Mn2GeSe4 (I-42m); r2SCAN+rVV10 shifted to the HSE06 gap; refractive index at long wavelengths: 2.54; electronic permittivity: 6.45; refractive index at 589 nm: 2.78; birefringence at long wavelengths: 0.033; birefringence at 589 nm: 0.014; onset of direct absorption at 1 per μm: 2.77 eV
NaCaBiBr6 (P-31c); r2SCAN+rVV10; field gradient Vzz (Na): 0.031 ×10²¹ V/m²; field gradient's asymmetry (Na): 0.00; quadrupole coupling size (Na): 0.078 MHz; highest NQR line (Na): 0.039 MHz; field gradient Vzz (Ca): 0.29 ×10²¹ V/m²; field gradient's asymmetry (Ca): 0.00
NaErS2 (R-3m), Zr incorporated on the Er sublattice (Zr(Er)), Δμ at the growth limit of lowest defect ΔH_f; r2SCAN with HSE06 band edges (remark: further charges may be stable); formation energy with Fermi level at valence band top (charge +1): -2.17 eV; formation energy with Fermi level at valence band top (charge 0): 0.21 eV; formation energy with Fermi level at valence band top (charge -1): 3.60 eV
orthorhombic Cu3AsS4; r2SCAN; rms displacement along one axis at 0 K (Cu): 0.052 Å; rms displacement along one axis at 0 K (As): 0.040 Å; rms displacement along one axis at 0 K (S): 0.050 Å
wurtzite ZnO (P63mc); r2SCAN (remark: without LO-TO splitting); highest zone-center phonon frequency: 543 cm-1; vs lab value: highest zone-centre phonon = 552 cm⁻¹ (the silent B1 mode, at 10 K, by inelastic neutron scattering, on a single crystal)
BiZn2VO6 (P-1); r2SCAN; shear modulus: 33.5 GPa; Young's modulus: 88.7 GPa; Poisson ratio: 0.32; density: 6.22 g/cm³; hydrostatic bulk modulus: 80.7 GPa; universal anisotropy index: 0.56
PtSe2/SnSb2Te4 bilayer; r2SCAN+rVV10 with HSE06 band edges (remark: this method failed a lab check: barrier for holes); hole barrier from the lower sheet into the upper: 0.700 eV
GaF3 (Cmcm); r2SCAN; volume: 13 Å³/atom; vs lab value: GaF3 (R-3c): volume = 11.77 Å³/atom (293 K, diffraction)
KGd(CO3)F2 (Fddd); r2SCAN; formation energy: -2.9 eV/atom
Mg2Pd3Sn3 (P6_3/mcm); r2SCAN; field gradient Vzz (Mg): -0.21 ×10²¹ V/m²; field gradient's asymmetry (Mg): 0.00; quadrupole coupling size (Mg): 0.996 MHz; highest NQR line (Mg): 0.299 MHz; field gradient Vzz (Pd): 3.32 ×10²¹ V/m²; field gradient's asymmetry (Pd): 0.01
ordered Mg0.5Zn0.5Te (R3m); r2SCAN+rVV10; hole mass (in the ab plane): 0.50 m_e; hole mass (along c): 1.7 m_e
C16H11ClO (P1), +1.5% uniaxial strain along [010]; HISS; calculated band gap: 3.4 eV
K3MnU2Se6 (C2/m); r2SCAN+rVV10; net magnetic moment: 0.0 μB/atom
HfSnPt2S8 (C2/m); HSE06; calculated band gap: 1.4 eV
Li2Ba4Cd3As6 (Cmcm); r2SCAN+rVV10 shifted to the HSE06 gap; refractive index at 589 nm (along a): 3.94; refractive index at 589 nm (along b): 3.46; refractive index at 589 nm (along c): 3.43
Sr2ScTaO6 (P21/c), Li on Sr's site; HSE06; transition level above valence band (+1/-1): 0.80 eV; transition level below conduction band (+1/-1): 4.30 eV